Computed values

[r2SCAN meta-GGA] Al3 Pt1 Si2 Y3 (P-62m): electrical resistivity at 300 K = 62.3 μΩ·cm
[r2SCAN meta-GGA] Ir2 La1 Si2 (P4/nmm): electrical resistivity at 300 K = 47.0 μΩ·cm
[DFT (PBEsol)] Pd20 Te7 (R-3): electrical resistivity at 300 K = 98.0 μΩ·cm
[r2SCAN meta-GGA] Zr5Sn3N (P63/mcm): electrical resistivity at 300 K = 80.0 μΩ·cm
[r2SCAN meta-GGA] Zr2C (Fd-3m), on the lattice of Ti2C: electrical resistivity at 300 K = 26.1 μΩ·cm
[r2SCAN meta-GGA] La5 Ni6 (Cmmm): electrical resistivity at 300 K = 83.3 μΩ·cm
[r2SCAN meta-GGA] Ge1 Hf2 (I4/mcm): electrical resistivity at 300 K = 22.9 μΩ·cm [measured: resistivity 40 μΩ cm (polycrystal, 293 K, four-probe)]
[DFT (PBEsol)] Mg3Sc3Pt2 (P-62m): electrical resistivity at 300 K = 36.8 μΩ·cm
[r2SCAN meta-GGA] Ca1 Cu5 (F-43m), on the lattice of LaCu5: electrical resistivity at 300 K = 33.4 μΩ·cm
[r2SCAN meta-GGA] Ge4 Ru2 Sm3 (C2/m): electrical resistivity at 300 K = 67.0 μΩ·cm
[r2SCAN meta-GGA] rock-salt SnAs (Fm-3m): electrical resistivity at 300 K = 9.4 μΩ·cm [measured: resistivity 50 μΩ cm (298 K)]
[r2SCAN meta-GGA] Ni3 Sn4 (R-3m): electrical resistivity at 300 K = 7.0 μΩ·cm [measured: Ni3 Sn4 (C2/m): resistivity 28.5 μΩ cm (293 K)]
[DFT (PBEsol)] MgNbRuNi (F-43m): electrical resistivity at 300 K = 32.1 μΩ·cm
[DFT (PBEsol)] TiTa2W3 (Amm2): electrical resistivity at 300 K = 13.6 μΩ·cm
[r2SCAN meta-GGA] ZrTa2N (P4/nmm): electrical resistivity at 300 K = 33.0 μΩ·cm
[r2SCAN meta-GGA] Mg1 Si2 (R-3m): electrical resistivity at 300 K = 32.5 μΩ·cm
[r2SCAN meta-GGA] Al5 Au2 Sr1 (Immm): electrical resistivity at 300 K = 16.0 μΩ·cm
[DFT (PBEsol)] Mo1 Si4 Ti1 (P4/mmm): electrical resistivity at 300 K = 20.8 μΩ·cm
[r2SCAN meta-GGA] Al1 Mg1 Si1 (Pnma): electrical resistivity at 300 K = 12.0 μΩ·cm
[r2SCAN meta-GGA] Al2 Pt1 Ru3 Ti2 (P4/mmm): electrical resistivity at 300 K = 19.7 μΩ·cm
[r2SCAN meta-GGA] SrPtGe (P213): electrical resistivity at 300 K = 29.0 μΩ·cm
[DFT (PBEsol)] Al1 Ca2 Ir2 Si1 (P4mm): electrical resistivity at 300 K = 25.9 μΩ·cm
[r2SCAN meta-GGA] Co1 Ir2 Si6 (P-3m1): electrical resistivity at 300 K = 24.3 μΩ·cm
[r2SCAN meta-GGA] Ni1 Si1 Zr2 (P21/m): electrical resistivity at 300 K = 59.0 μΩ·cm
[DFT (PBEsol)] N6 Ti4 Zr1 (Cmcm): electrical resistivity at 300 K = 74.0 μΩ·cm
[DFT (PBEsol)] Co4 Fe1 (I4/m): electrical resistivity at 300 K = 3.4 μΩ·cm
[PBEsol with spin–orbit coupling] delta-AuSn (P63/mmc): electrical resistivity at 300 K = 12.0 μΩ·cm [measured: resistivity 8 μΩ cm (298 K)]